First-principles data

Formula; Symmetry; System; experiment; Functional; Remark; Result
FeO₃V; R3̄; -; -; r2SCANh; -; "calculated least direct gap 1.22 eV; density 5.14 g/cm³"
Ba2ZnUO6; Fm-3m; -; -; HSE06; -; calculated least direct gap 3.60 eV
BiCl₆Cs₂Rb; R3̄; -; -; HSE06; -; calculated least direct gap 5.02 eV
Ac₂Mg₃N₄; P3̄m1; -; -; HSE06; -; calculated least direct gap 1.94 eV
C₂Cl₁₀O₂Pt₅; P1̄; -; -; r2SCAN+D4; -; calculated least direct gap 1.70 eV
F₈Hg₃MoO₂Ti; P2₁; -; -; HSE06; -; calculated least direct gap 3.31 eV
AgBi₂RbSe₄; Cmc2₁; -; -; HSE06; -; calculated least direct gap 1.20 eV
ordered Mg₀.₅Zn₀.₅Te; I4̄2d; -; -; HSEsol; -; "calculated least direct gap 2.72 eV; density 4.70 g/cm³; energy above competing phases 13 meV/atom"
BeCoH₅Mg; P4/nmm; spin polarization neglected; -; r2SCAN; -; calculated least direct gap 1.54 eV
Br₂Cu₂ITl; Cmcm; -; -; HSE06; -; calculated least direct gap 3.28 eV
ordered Sn₀.₅Ge₀.₅F₂; P2₁; -; -; HSE06; -; calculated least direct gap 4.68 eV
CsHO₃Te; P1; -; -; r2SCANh; -; "calculated least direct gap 4.90 eV; density 4.22 g/cm³; energy above competing phases 67 meV/atom"
antimony(V) bromide (SbBr₅); P6₃/mmc; -; -; HSE06; -; calculated least direct gap 1.09 eV
ordered K₀.₅Na₀.₅NO₃; R3m; -; -; r2SCANh; -; "calculated least direct gap 4.46 eV; density 2.26 g/cm³; energy above competing phases 26 meV/atom"
Ca2BrClF2; P4mm; -; -; HSE06; -; calculated least direct gap 6.79 eV
CuFeO₄Si; I4̄; -; -; r2SCAN+U; -; calculated least direct gap 0.78 eV
CdNa₂O₄Si; I4̄2m; -; -; HSE06; -; calculated least direct gap 4.50 eV
KNaO; Fddd; -; -; r2SCANh; -; "calculated least direct gap 3.06 eV; density 2.45 g/cm³; energy above competing phases 57 meV/atom"
S₄SbTl₂Y; P2/c; -; -; HSE06; -; calculated least direct gap 1.42 eV
P8O17; Pm; -; -; r2SCAN; -; calculated least direct gap 3.46 eV
As₄B₂O₁₇Si₄; Cm; -; -; HSE06; -; calculated least direct gap 5.40 eV
F₆PtTh; I4₁/a; -; -; HSE06; -; calculated least direct gap 4.22 eV
Hf2Sn3O10; C2/m; -; -; HSE06; -; calculated least direct gap 4.99 eV
AlSiCN; P3m1; -; -; r2SCANh; -; "calculated least direct gap 5.49 eV; density 3.26 g/cm³; energy above competing phases 37 meV/atom"
Ca₃F₈Pb; Pm3̄m; -; -; HSE06; -; "calculated least direct gap 7.07 eV; calculated band gap with spin-orbit coupling 5.94 eV; density 4.54 g/cm³; energy above competing phases 20 meV/atom"
sodium hexafluorostannate(IV) (Na₂SnF₆); Fddd; -; -; HSE06; -; calculated least direct gap 7.47 eV
ordered In₀.₅Al₀.₅P; Pna2₁; -; In0.5Al0.5P (zincblende random alloy, F-43m): smallest direct gap 2.6 eV (film, low-temperature optical absorption); HSE06; -; calculated least direct gap 2.53 eV
O₃ScTi; R3̄; -; -; r2SCAN; -; calculated least direct gap 0.25 eV
PuBr3-type neodymium tribromide; -; -; -; r2SCAN+rVV10; 4f levels left out; calculated least direct gap 3.20 eV
strontium hydride chloride (SrHCl); P4/nmm; -; -; HSE06; -; calculated least direct gap 5.07 eV
ordered Cs₀.₇₅Li₀.₂₅Sn; Cmcm; -; -; HSE06; -; calculated least direct gap 1.32 eV
Cs₂H₂S; I4/m; -; -; HSE06; -; calculated least direct gap 4.03 eV